formula, symmetry, case, lab value, theory, remark, mean atomic volume [A^3/atom]
P5 Pd3 Ru1, Pc, -, -, r2SCAN+rVV10, -, 15.6
V6Mn5Ni, Immm, -, -, r²SCAN, -, 13.0
As1 F3 S1, Pnma, -, -, rev-vdW-DF2, doubtful: it relaxed to a cell whose proportions differ from the given one's by over 8%, 21.1
Ta9 W1, P21/m, -, -, r²SCAN, -, 17.8
B4 Ga3 P7, I-4m2, under 1.5 GPa pressure, -, r²SCAN, -, 14.9
Ga2 Mg1 Zn1, Pnma, -, -, r²SCAN, -, 17.2
Cu2MgSiSe3S, Pmn21, disordered solid solution, -, r²SCAN, -, 21.1
Sr2AuO2I, R-3m, -, -, SevenNet-l3i5 (machine-learned potential), -, 25.4
In1 Rh3 Y4, P4/mmm, -, -, r²SCAN, -, 21.6
Ge1 La3 Te2, P-3m1, -, -, rev-vdW-DF2, -, 32.6
F6 Ge1 Ni1, R-3, -, -, r2SCAN+U, -, 11.5
Co2 Sb1 Y6, Immm, -, -, r²SCAN, -, 25.7
Al2 Ba1 Te4, P4/nbm, -, volume = 34.77 Å³/atom (diffraction), r2SCAN+rVV10, -, 35.0
Ba2 Mn1 O6 Ta1, I4/mmm, -, -, r2SCAN+U, -, 13.5
Ga1 Mg3 Rh1, Cmcm, -, -, r²SCAN, -, 17.9
CsAu2In5, Immm, -, -, r²SCAN, -, 27.0